Calculated properties

r2SCAN+rVV10 predicts that CaPbAl4O8 (space group Imm2) has a formation energy of -3.04 eV/atom. HSE06 gives Hg5ZnS5Te (space group Cm) a formation energy of -0.27 eV/atom. r2SCAN gives NbSbO4 (space group P-1) a formation energy of -2.26 eV/atom. r2SCAN+U predicts that Mn3(AsO4)(OH)4 (space group Pnma) has a formation energy of -1.62 eV/atom. r2SCAN gives Cs4SeCl2 (space group Cmmm) a formation energy of -1.76 eV/atom. r2SCAN+rVV10 gives Ba2SnSbS5 (space group Cmc21) a formation energy of -1.34 eV/atom. r2SCAN predicts that Y3Mg9Pd2 (space group Immm) has a formation energy of -0.24 eV/atom. r2SCAN predicts that ordered MoPtSe3.5Te0.5 (space group P3m1) (remark: doubtful: it includes the strain energy of another functional's geometry) has a formation energy of -0.38 eV/atom. r2SCAN+rVV10 predicts that PtSnS4 (space group R-3m) has a formation energy of -0.47 eV/atom. r2SCAN+rVV10 predicts that Rh2Fe3 (space group I4/mmm) (remark: doubtful: it includes the strain energy of another functional's geometry) has a formation energy of -0.20 eV/atom. PET-OMat-S (machine-learned potential) gives Li3YSb2 (space group P-3m1) a formation energy of -0.83 eV/atom. r2SCAN gives WRh4Ir2Pt2 (space group C2/m) a formation energy of -0.18 eV/atom. r2SCAN gives Ti4Co3Cu (space group Pmmm) a formation energy of -0.31 eV/atom. r2SCAN predicts that La2AuIn (space group Fm-3m) has a formation energy of -0.68 eV/atom. PET-OMAD-S (machine-learned potential) predicts that ordered Sn0.5Ge0.5S2 (space group I-4) has a formation energy of -0.33 eV/atom. HSE06 predicts that Cr2Ti3SiO10 (space group C2) has a formation energy of -2.81 eV/atom. Measurements on V2O3 (R-3c) find a formation enthalpy of -296 kcal/mol (298 K). HSE06 gives corundum-type V2O3 a formation energy of -2.77 eV/atom. HSE06, corrected for spin-orbit coupling predicts that SnGeS3 (space group P21/c) has a formation energy of -0.42 eV/atom. r2SCAN+rVV10 gives Ag2ZnAuCl6 (space group P1) a formation energy of -0.76 eV/atom. r2SCAN+U gives Rb2Cu3FeF12 (space group P1) a formation energy of -2.29 eV/atom. PBEsol gives CaBi2 (space group Cmcm) a formation energy of -0.59 eV/atom. r2SCAN gives NbTaCr2C4 (space group R-3m) (remark: doubtful) a formation energy of -0.32 eV/atom. PBEsol gives Mn4NiIn5 (space group P4/mmm) a formation energy of 0.16 eV/atom. r2SCAN gives Zr2V3Cr (space group R-3m) a formation energy of 0.07 eV/atom. r2SCAN+rVV10 predicts that C7H6BrNO (space group P212121) has a formation energy of -0.03 eV/atom. When PdS (P42/m) is measured, the formation enthalpy is -75 kJ/mol, or -0.389 eV/atom. PBEsol gives vysotskite (PdS) (space group P42/m) a formation energy of -0.44 eV/atom. In experiments on VSi2 (P6422), the formation enthalpy is -112.4 kJ/mol (powder, high-temperature calorimetry). PBEsol gives VSi2 (space group Fm-3m) a formation energy of 0.19 eV/atom. r2SCAN predicts that Hf4PdAl (space group I422) has a formation energy of -0.36 eV/atom. r2SCAN gives Ag3BO3 (space group R32) a formation energy of -0.97 eV/atom. Experiment gives MgCO3 (R-3c) a formation enthalpy of -1095.8 kJ/mol (298 K). r2SCAN gives calcite-type MgCO3 a formation energy of -2.22 eV/atom. r2SCAN predicts that TlScSb2O8 (space group Cmmm) has a formation energy of -1.86 eV/atom. PBEsol gives RbLaO2 (space group P63/mmc) a formation energy of -2.65 eV/atom.